First-principles data

crystal & symmetry & system & method & remark & result & lab value \\
\hline
MnPd14Al & P4/mmm & - & DFT (r2SCAN) & - & E above hull 11 meV per atom; cohesive energy 4.28 eV/atom; volumetric mass density 11.02 g/cc & - \\
orthorhombic Y2ZrIr2In3 & Amm2, orthorhombic & - & DFT (r2SCAN) & - & interband ε2 at 0.5 eV 89; interband ε2 at 0.75 eV 60; interband ε2 at 1 eV 41; interband ε2 at 1.25 eV 34; interband ε2 at 1.5 eV 26; interband ε2 at 2 eV 21 & - \\
CsGdCdS3 & Cmcm & - & r2SCAN+rVV10 & - & average Cs Bader charge 0.83 e; average Gd Bader charge 1.93 e; average Cd Bader charge 0.77 e; average S Bader charge -1.18 e & - \\
rhombohedral Ga2BiAs & R3m, rhombohedral & - & r2SCAN+rVV10 & - & shear modulus 30.9 GPa; modulus of elasticity in tension 78.1 GPa; Poisson's ratio 0.27; volumetric mass density 6.54 g/cc; modulus of hydrostatic compression 55.5 GPa; A^U 0.48 & - \\
tetragonal Sc2TeO6 & P42/mnm, tetragonal & - & DFT (r2SCAN) & - & electron band mass 1.70 mₑ & - \\
monoclinic La2Mg2Sb3 & C2/m, monoclinic & - & r2SCAN+rVV10 & - & elastic modulus c44 33.0 GPa; elastic modulus c55 28.8 GPa; elastic modulus c66 27.3 GPa; elastic modulus c15 -9.5 GPa; elastic modulus c25 0.1 GPa; elastic modulus c35 2.0 GPa & - \\
Hf2Mn3Al & P63/mmc & - & r2SCAN + SOC & - & orbital magnetic moment of hafnium with spins along c -0.009 Bohr magnetons & - \\
Mg5Rh4Cu & P4/mmm & - & DFT (r2SCAN) & - & bare conduction-electron plasma energy Ep 5.69 eV; minimum unscreened ħω_p over polarizations 5.51 eV; lowest plasmon frequency 15.08 eV; −ε1/ε2 at 633 nm 0.60; total solar absorptance of an opaque surface 31 %; luminous transmittance of a 10 nm thick film 30 % & - \\
Tutton salt Rb2Zn(SO4)2·6H2O & - & - & DFT (r2SCAN) & - & atomic volume 10.9 Å3/atom & volume 11.05 Å³/atom (293 K, diffraction) \\
triclinic BaCu2Sb2Se6 & P-1, triclinic & - & r2SCAN+rVV10 & - & elastic modulus c44 13.0 GPa; elastic modulus c55 13.4 GPa; elastic modulus c66 5.0 GPa; elastic modulus c14 0.4 GPa; elastic modulus c15 2.8 GPa; elastic modulus c16 3.1 GPa & - \\
RbBi2 & Fd-3m & - & r2SCAN+rVV10 & - & root-mean-square displacement of Rb along one axis at 0 K 0.055 angstrom; root-mean-square displacement of Bi along one axis at 0 K 0.040 angstrom & - \\
TaVWRu & P4mm & -1.5% uniaxial strain along [110] & hybrid DFT (HSE06) & - & DOS near EF (about ±0.2 eV) 0.268 states/eV per atom; average vF 4.293 10⁵ m/s; E_strain 3.417 meV per atom; uniaxial tensile stress (negative in compression) -4.725 GPa & - \\
rutile SnO2 & P42/mnm, tetragonal & Zn–Zn defect pair (Zn_{Sn}–Zn_{Sn}) & DFT (r2SCAN) & the host may rearrange around Zn_Sn–Zn_Sn(-2) & (3-/2-) triple acceptor level above the valence band 1.11 eV & - \\
tetragonal Fe8Co & I4/mmm, tetragonal & - & DFT (r2SCAN) & - & Co atomic magnetic moment μ(Co) 1.91 Bohr magnetons & - \\
LaMo11Ir4 & Immm & close pair & HSE12s & doubtful: it includes the strain energy of another functional's geometry & E_int of the pair (< 0 for attraction) -0.786 eV & - \\
monoclinic Sr5Ge2N6 & C2/c, monoclinic & N self-interstitial (N_{i}) & r2SCAN with HSE06 band edges & further charges may be stable & acceptor ionization energy (1-/0) 1.79 eV; (1-/0) acceptor level below the conduction band 0.72 eV & - \\
CuMgP2O7 & P-1 & - & r2SCAN+U & - & TMF 21 K; Curie–Weiss temperature -22 K & - \\
trigonal CaMgRh2Ge2 & P-3m1, trigonal & - & DFT (r2SCAN) & - & formation energy from the elements -0.72 eV/atom & - \\
fibrous red phosphorus (P) & - & at T = 300 K & r2SCAN+rVV10 & - & phonon frequency below which 50% of the heat is carried for a grain size of 100 nm 88 cm^-1; phonon frequency below which 90% of the heat is carried for a grain size of 100 nm 210 cm^-1 & - \\
monoclinic Ti3Mo2WB6 & C2, monoclinic & - & DFT (r2SCAN) & - & DOS near EF (about ±0.4 eV) 0.216 states/eV per atom & - \\
monoclinic C16H14IN5 & P21, monoclinic & - & hybrid DFT (HSE06) & - & calculated smallest valence-to-conduction band separation at the same k-point 4.70 eV; calculated Eg^SOC 4.62 eV; calculated smallest direct gap including spin–orbit coupling (SOC) 4.69 eV & - \\
monoclinic ZrV2Te4 & Cm, monoclinic & - & PBEsol+DMFT & - & maximum long-time d-shell magnetic moment in the paramagnetic phase 3.007 Bohr magnetons; max. instantaneous d moment 3.216 Bohr magnetons & - \\
cubic YHfPtPd & F-43m, cubic & - & MACE-MPA-0 (machine-learned potential) & - & minimum optical phonon frequency ω_min at the Γ point (imaginary modes negative) 20.19 cm^-1 & - \\
tetragonal Zr2Nb2Zn & I4/mmm, tetragonal & spin-orbit: if heavy & linear response in r2SCAN & - & EPC constant λ (r2SCAN, SOC-corrected where applicable) 0.97 & - \\
cubic vacancy-ordered double perovskite Rb2TeI6 & - & - & r2SCAN + SOC & The undoped crystal's own electrons and holes change the coefficient by 10 μV/K or more up to 10¹⁸ per cm³ at 900 K, and the second set's often at heavier doping and lower temperature too. Those values hang on the gap, and on giving electrons and holes the same relaxation time. r2SCAN usually makes a gap too narrow. HSE06 gives these bands a gap of 1.51 eV & intrinsic Seebeck coefficient at 600 K -715 uV/K; intrinsic Seebeck coefficient at 900 K -520 uV/K & - \\
tetragonal Cu2InGeTe4 & I-42m, tetragonal & - & r2SCAN+rVV10 & - & atomic volume 29.3 Å3/atom & - \\
monoclinic Na2Ti3O7 & P21/m, monoclinic & - & TASK & - & calculated E_gap 3.99 eV & optical gap 3.7 eV (pristine, undoped, UV-vis diffuse reflectance) \\
rock-salt NbC & Fm-3m, cubic & - & DFT (r2SCAN) & - & average linear TEC at T = 100 K 3.4 10⁻⁶/K; average linear TEC at T = 200 K 5.5 10⁻⁶/K; average linear TEC at T = 300 K 6.7 10⁻⁶/K; average linear TEC at T = 400 K 7.4 10⁻⁶/K; average linear TEC at T = 500 K 7.7 10⁻⁶/K; average linear TEC at T = 700 K 8.1 10⁻⁶/K & linear thermal expansion coefficient 6.84 10⁻⁶/K (face-centred cubic) \\
a-ZrO2–Bi2O3–Nb2O5 (66.7 mol% ZrO2, 26.7 mol% Bi2O3, 6.7 mol% Nb2O5) & - & - & r2SCAN+rVV10 & a learned potential made the glass; this method failed its lab check; its conductivities tend to be low & Allen-Feldman thermal conductivity at 100 K 0.344 W m⁻¹ K⁻¹; Allen-Feldman thermal conductivity at 150 K 0.485 W m⁻¹ K⁻¹; Allen-Feldman thermal conductivity at 200 K 0.589 W m⁻¹ K⁻¹; Allen-Feldman thermal conductivity at 250 K 0.661 W m⁻¹ K⁻¹; Allen-Feldman thermal conductivity at 400 K 0.774 W m⁻¹ K⁻¹; Allen-Feldman thermal conductivity at 500 K 0.808 W m⁻¹ K⁻¹ & - \\
Cd3HgSTe3 & R3m & - & DFT-PBEsol & - & minimum optical phonon frequency ω_min at the Γ point (imaginary modes negative) 20.17 cm^-1; direction-averaged lattice contribution to the thermal conductivity at 300 K 1.567 W m⁻¹ K⁻¹; κ_lat ⊥ c at 300 K 1.748 W m⁻¹ K⁻¹; isotropic average of the lattice thermal conductivity tensor at 300 K in the absence of isotopic disorder 1.580 W m⁻¹ K⁻¹ & - \\
α-Al2O3 (0001) surface & - & - & DFT (r2SCAN) & - & surface energy γ 1.88 J m⁻² & Al2O3 (R-3c): mean surface energy 1 J/m² (from equilibrium with liquid nickel, sessile drop) \\
Sc2Ni3IrSi4 & P-4m2 & - & DFT (r2SCAN) & - & Fermi-level density of states 0.37 per eV per atom & - \\